DFT results

- Zr3Ga5 (Pmmm): PET-MAD-S 1.6 (machine-learned potential) (remark: without LO-TO splitting) highest Γ-point phonon frequency 243 cm^-1
- Sc4Ir7Ge6 (Im-3m): DFT (r2SCAN) (remark: without LO-TO splitting) highest Γ-point phonon frequency 270 cm^-1
- Nb8AsP7 (Cmm2), at 6 GPa: SevenNet-0 (machine-learned potential) (remark: without LO-TO splitting) highest Γ-point phonon frequency 350 cm^-1
- MgSnF6 (Fm-3m): DFT (r2SCAN) (remark: without LO-TO splitting) highest Γ-point phonon frequency 661 cm^-1
- Sc2OSeF2 (R-3m, No. 166), on the lattice of Lu2OSeF2: DFT (PBEsol) (remark: without LO-TO splitting) highest Γ-point phonon frequency 589 cm^-1
- Ta2S5 (C2/m, No. 12): DFT (PBEsol) (remark: without LO-TO splitting) highest Γ-point phonon frequency 507 cm^-1
- anorpiment (arsenious sulfide): r²SCAN+rVV10 (remark: without LO-TO splitting) highest Γ-point phonon frequency 391 cm^-1
- C14H24FeKN8 (I4/m): r²SCAN+rVV10 (remark: without LO-TO splitting) highest Γ-point phonon frequency 3198 cm^-1
- Ga3AlAs2Sb2 (R3m), +2% uniaxial strain along [1-100]: DFT (r2SCAN) (remark: without LO-TO splitting) highest Γ-point phonon frequency 359 cm^-1
- GaAg2BaF8 (P-1, No. 2): DFT (r2SCAN) (remark: without LO-TO splitting) highest Γ-point phonon frequency 535 cm^-1
- Al4Sb3Se (Cmmm, No. 65): MACE-MPA-0 (machine-learned potential) (remark: without LO-TO splitting) highest Γ-point phonon frequency 255 cm^-1
- NaCl-type strontium monoselenide: revPBE+D3 (remark: without LO-TO splitting) highest Γ-point phonon frequency 141 cm^-1 [expt.: zone-centre TO phonon = 141 cm⁻¹]
- dimagnesium silicate (I-42d, No. 122), at 1.5 GPa: r²SCAN+D3(BJ)-ATM (remark: without LO-TO splitting) highest Γ-point phonon frequency 968 cm^-1 [expt.: Mg2SiO4 (spinel, Fd-3m) at ambient pressure: highest zone-centre phonon = 837 cm⁻¹ (powder, micro-Raman)]
- TiIn (P4/mmm): hybrid DFT (HSE06) (remark: without LO-TO splitting) highest Γ-point phonon frequency 236 cm^-1
- NiMnN2 (I-42d, No. 122): MACE-MPA-0 (machine-learned potential) (remark: without LO-TO splitting) highest Γ-point phonon frequency 378 cm^-1
- HgAg2GeS3Te (Cm, No. 8): DFT (PBEsol) (remark: without LO-TO splitting) highest Γ-point phonon frequency 359 cm^-1